The electron affinity of the arsenic atom is 0.80 eV. What is the electron affinity of beryllium? It is zero or negative, since the atom doesn't bind an extra electron.